{"formula": "ZrInMgN3", "sg": "Pmma, orthorhombic", "xc": "r2SCAN", "density [g/cm³]": 6.37, "energy above competing phases [meV/atom]": 75, "cohesive energy [eV/atom]": 5.06}
{"formula": "HgSb2F8", "sg": "C2/m", "xc": "PBEsol", "mean electronic relative permittivity": 3.175, "long-wavelength refractive index (mean over directions)": 1.782}
{"formula": "Ga4Ca", "sg": "I4/mmm, tetragonal", "xc": "r2SCAN", "root-mean-square Fermi velocity [10⁵ m/s]": 10.48, "plasma frequency along a [eV]": 5.75, "plasma frequency along b [eV]": 5.75, "plasma frequency along c [eV]": 2.94}
{"formula": "BiLaSrBaO6", "sg": "P222, orthorhombic", "xc": "r2SCAN", "electrons per atom (filled shells, Bi 6s)": 1.0, "band centre from the valence band top (filled shells, Bi 6s) [eV]": -7.81, "electrons per atom (filled shells, Bi 6p)": 1.1, "band centre from the valence band top (filled shells, Bi 6p) [eV]": -3.27, "electrons per atom (filled shells, O 2p)": 5.0, "band centre from the valence band top (filled shells, O 2p) [eV]": -1.23}
{"formula": "RbK2SnSb3", "sg": "Cm", "xc": "HSE06", "computed band gap [eV]": 0.2}
{"formula": "Sr2FeC2N2", "sg": "Ibam, orthorhombic", "xc": "r2SCAN", "net moment [μB per atom]": 0.0}
{"formula": "SnZnF4", "sg": "P-1, triclinic", "xc": "r2SCAN", "electrons per atom (filled shells, F 2p)": 5.7, "band centre from the valence band top (filled shells, F 2p) [eV]": -4.21}
{"formula": "AlCdCuS3 (110) surface", "sg": "C222_1, orthorhombic", "xc": "DD-RSH-CAM, as a correction to r2SCAN+rVV10", "surface ionisation energy by DD-RSH-CAM [eV]": 6.41, "surface electron affinity by DD-RSH-CAM [eV]": 3.15}
{"formula": "AgAsF7", "sg": "Imma, orthorhombic", "xc": "r2SCAN", "electron mass (along a) [m_e]": 0.76, "electron mass (along b) [m_e]": 36}
{"formula": "BaPd4Ga8", "sg": "I4/mmm", "xc": "r2SCAN", "nearest neighbours (Ga–Ga) [Å]": 2.64, "nearest neighbours (Pd–Ga) [Å]": 2.65, "nearest neighbours (Ba–Ga) [Å]": 3.20}
{"formula": "MgCdZn2Te4", "sg": "P3m1", "xc": "HSE06", "computed smallest direct gap [eV]": 1.824}
{"formula": "MgO", "sg": "Fm-3m, cubic", "case": "point defect In_Mg", "xc": "HSE06", "remark": "further charges may be stable", "emission width at 300 K (hole capture at charge 0) [eV]": 0.80}
{"formula": "In4CuPd15", "sg": "P4/mmm, tetragonal", "xc": "r2SCAN", "reflectance (450 nm) [%]": 57, "reflectance (550 nm) [%]": 65, "reflectance (633 nm) [%]": 61, "reflectance (650 nm) [%]": 61}
{"formula": "V2Mo3", "sg": "R-3m", "xc": "r2SCAN", "volume [Å³ per atom]": 15}
{"formula": "SnCoCu2Se4", "sg": "I-42m, tetragonal", "xc": "r2SCAN", "remark": "without LO-TO splitting", "top optical phonon [cm⁻¹]": 245}
{"formula": "Bi2O5Te", "sg": "Aem2, orthorhombic", "xc": "r2SCAN+rVV10", "energy above hull [meV/atom]": 0.0, "cohesive energy [eV/atom]": 4.06, "density [g/cm³]": 7.97, "formation energy with spin-orbit coupling [eV/atom]": -1.205, "observed": "density 7.78 g/cm³ (smirnite, specific gravity)"}
{"formula": "V2Nb", "sg": "Fd-3m, cubic", "xc": "r2SCAN", "plasma frequency [eV]": 3.23, "rms Fermi velocity [×10⁵ m/s]": 1.70, "resistivity times mean free path [×10⁻¹⁶ Ω m²]": 9.53}
{"formula": "ZnPd4Ni3", "sg": "P4/mmm, tetragonal", "xc": "PBEsol", "shear modulus [GPa]": 65, "Young's modulus [GPa]": 175}
{"formula": "ZrHfSr3O7", "sg": "I4mm, tetragonal", "xc": "revTPSS", "hole mass (harmonic mean over directions) [m_e]": 1.354}
{"formula": "rock-salt InSe", "sg": "Fm-3m, cubic", "xc": "rVV10", "remark": "doubtful", "energy relative to the R3m structure [meV/atom]": 25.17}
{"formula": "Ga4IrSc5", "sg": "P4/mmm, tetragonal", "xc": "r2SCAN", "width of hyperbolic range [eV]": 0.00, "mean interband ε2 from 800 to 2500 nm": 30}
{"formula": "AlMnV", "sg": "I4mm, tetragonal", "xc": "r2SCAN", "reflectance (450 nm) [%]": 53, "reflectance (550 nm) [%]": 52, "reflectance (633 nm) [%]": 52, "reflectance (650 nm) [%]": 52}
{"formula": "In3RhNi2Mg3", "sg": "P-62m, hexagonal", "xc": "r2SCAN", "quadrupole coupling size (Ni) [MHz]": 6.01, "highest NQR line (Ni) [MHz]": 3.00, "field gradient Vzz (Rh) [×10²¹ V/m²]": 2.91, "field gradient's asymmetry (Rh)": 0.00, "field gradient Vzz (In) [×10²¹ V/m²]": 5.99, "field gradient's asymmetry (In)": 0.22}
{"formula": "BiAuNb", "sg": "I4/mmm, tetragonal", "xc": "r2SCAN", "elastic constant (C11) [GPa]": 121, "elastic constant (C12) [GPa]": 106, "elastic constant (C13) [GPa]": 56.2, "elastic constant (C33) [GPa]": 112, "elastic constant (C44) [GPa]": 28.1, "elastic constant (C66) [GPa]": 68.7}
{"formula": "Sr/AlN(0001)", "xc": "r2SCAN", "interface energy [J/m²]": 1.24}
{"formula": "TaInO4", "sg": "C2/m, monoclinic", "case": "+1.5% strain along [010], no Poisson relaxation", "xc": "PBEsol", "lowest optical phonon at the zone centre (negative if imaginary) [cm⁻¹]": 59.57, "mean electronic relative permittivity": 4.296, "long-wavelength refractive index (mean over directions)": 2.073}
{"formula": "Sr6Te3Se2S", "sg": "C2/m, monoclinic", "xc": "r2SCAN and r2SCAN+rVV10", "electronic permittivity": 5.05, "ionic permittivity": 5.45, "refractive index": 2.25, "birefringence": 0.010, "reflectance below the gap": 0.148, "electronic polarisability [Å³ per formula unit]": 54.3}
{"formula": "CuI", "sg": "Pnma, orthorhombic", "xc": "HSE06+D3", "computed least direct gap [eV]": 2.66, "computed band gap with spin-orbit coupling [eV]": 2.45, "density [g/cm³]": 6.10, "energy above competing phases [meV/atom]": 21, "observed": "CuI (F-43m): band gap 2.95 eV; CuI (cubic (Td)): band gap 3.12 eV (single crystal, direct); CuI (marshite, cubic, F-43m): density 5.68 g/cm³ (specific gravity)"}
{"formula": "C3H5ClN4O4", "sg": "P21/c", "xc": "r2SCAN+rVV10 shifted to the HSE06 gap", "refractive index at 589 nm (at 14° from a)": 1.72, "refractive index at 589 nm (along b)": 1.74, "refractive index at 589 nm (at 10° from c)": 1.80}
{"formula": "C3H6N8", "sg": "P-1, triclinic", "xc": "rVV10", "remark": "doubtful", "hole mass (harmonic mean over directions) [m_e]": 2.623}
{"formula": "NbSrAsO6", "sg": "P312, trigonal", "xc": "r2SCAN", "static permittivity": 19}
{"formula": "V3KO8", "sg": "P2_1/m, monoclinic", "xc": "r2SCAN", "elastic constant (C46) [GPa]": 6.2}